Calculations on intermetallic TaRh2Al3 (P4mm, no. 99) with MACE-MPA-0 (machine-learned potential) yield a softest optical mode frequency at q = 0 (negative if unstable) of 91.01 cm-1.

With Stillinger-Weber (force field), we obtain for cadmium mercury zinc sulfide (CdHg2Zn2S5) (R3m, no. 160) a cell volume per atom of 22.8 A^3/atom.

With DFT-r2SCAN, we obtain for barium copper silicide (BaCu5Si2) (Immm, no. 71) a number of 5p electrons per barium atom in filled states of 6.0, a centre of gravity of the occupied Ba 5p states with respect to the Fermi energy of -13.57 eV, a number of 3d electrons per copper atom in filled states of 9.8, a centre of gravity of the occupied Cu 3d states with respect to the Fermi energy of -3.25 eV, a number of 3p electrons per silicon atom in filled states of 3.8 and a centre of gravity of the occupied Si 3p states with respect to the Fermi energy of -3.36 eV.

With DFT-r2SCAN, we obtain for ZrMoGe (Pnma) an optical reflectivity R at 450 nm of 51 %, an optical reflectivity R at 550 nm of 52 %, an optical reflectivity R at 633 nm of 52 % and an optical reflectivity R at 650 nm of 52 %.

Calculations on intermetallic Zr3Au5 (P4/mmm, no. 123) with DFT-r2SCAN yield a L* of 75, an a* coordinate in CIELAB color space of 0.00, a b* value of 1 and a C*ab of 1.

With r2SCAN+rVV10, we obtain for Ag2 Cd1 S3 Se1 Si1 (Pmn21, no. 31) a ΔEf of -0.52 eV/atom.

Calculations on ZnSb2O3Cl2 (Pnma) with r2SCAN+rVV10 yield a cell volume per atom of 18.9 A^3/atom. Experiment gives ZnSb2O3Cl2 (Pnma) a volume of 19.29 Å³/atom (298 K, diffraction).

With DFT-r2SCAN, we obtain for intermetallic Fe3Ni8 (C2/m, no. 12) a Bader volume averaged over Fe sites of 10.2 Å^3 and a Bader volume averaged over Ni sites of 11.1 Å^3.

Calculations on lithium rhodium hydride (Li3RhH6) (Pnma, no. 62) with r2SCAN shifted to the HSE06 gap yield a n∞ of 2.02, a high-frequency relative permittivity of 4.06, a refractive index at a wavelength of 589 nm of 2.08, a long-wavelength birefringence of 0.073, a birefringence (λ = 589 nm) of 0.093 and an Abbe number Vd of 21.

With DFT-r2SCAN, we obtain for PtGeTe (P213) a one-dimensional rms displacement of Pt atoms at 298 K of 0.061 Å, a one-dimensional rms displacement of Ge atoms at 298 K of 0.069 Å and a one-dimensional rms displacement of Te atoms at 298 K of 0.065 Å.

Calculations on Ag2 Bi1 Ga1 Ge1 O6 (C2, no. 5) with mBEEF (remark: doubtful: it includes the strain energy of another functional's geometry) yield a ΔEf of -1.22 eV/atom.

With DFT-r2SCAN, we obtain for SrCaCu2Ge2 (P-3m1) an absorption cross section per unit volume of a small sphere in water from 400 to 700 nm of 37 μm²/μm³ and an absorption cross section per unit volume of a small sphere in water from 700 to 1350 nm of 5.1 μm²/μm³.

With r2SCAN-L, we obtain for HfMo2 (Fd-3m) an a-axis lattice constant of 7.563 Å. Experimentally, it has a = 7.56 Å (C15 Cu2Mg type).

Calculations on RbSnCl3 (Pnma) with DFT-HSE06 yield a calculated Eg^dir of 4.12 eV.

With DFT-r2SCAN, we obtain for BaLa2ScO5 (Immm) a worst-axis ρ0λ of 104 ×10⁻¹⁶ Ω m² and a transport spin polarisation of 20 %.

Calculations on B2 LaP with DFT-r2SCAN yield a total magnetic moment per atom of 0.00 μ_B/atom.

With r2SCAN+rVV10, we obtain for La8Sb3Te4Se (R-3m) a L* of 58, an a* coordinate in CIELAB color space of 0.00, a b* value of -5 and a C*ab of 5.

Calculations on B2 Mn1 O4 (C2/c, no. 15) with r2SCAN+U yield a total magnetic moment per atom of 0.00 μ_B/atom.

With DFT-r2SCAN, we obtain for intermetallic TiNbZnSn (Pmmm, no. 47) a main component Vzz of the EFG tensor at Ti of 3.91 ×10²¹ V/m², a (Vxx − Vyy)/Vzz at the Ti site of 0.61, a Ti quadrupolar coupling constant CQ (absolute value) of 23.3 MHz, a highest nuclear quadrupole resonance frequency of titanium of 4.80 MHz, a main component Vzz of the EFG tensor at Nb of -5.36 ×10²¹ V/m² and a (Vxx − Vyy)/Vzz at the Nb site of 0.87.

Calculations on the Nb2CS2/monolayer WSSe (S side down) junction with r2SCAN+rVV10 yield an unrelaxed work of separation W_sep of 0.360 J/m2, an interfacial separation d_int of 3.14 Å, a work function Φ of the contact of 5.78 eV and a vacuum level shift on adding the 2D layer of -0.966 eV.

Calculations on the intermetallic RbAu(110) surface (F-43m, no. 216) with r2SCAN+rVV10 yield a surface ionization potential (IP) of 5.04 eV.

Calculations on C1 Cu1 N1 O1 (P21/m, no. 11) with GW (G0W0 from HSE06) yield a calculated min. direct gap of 5.186 eV.

Calculations on Ca2YGa4 (Immm) with DFT-r2SCAN yield a Bader partial charge averaged over Ca sites of 1.35 e, a Bader partial charge averaged over Y sites of 1.67 e and a Bader partial charge averaged over Ga sites of -1.09 e.

With DFT-r2SCAN, we obtain for In4SnSe8 (R3m) an electronic part of the relative permittivity at the r²SCAN level of 8.85.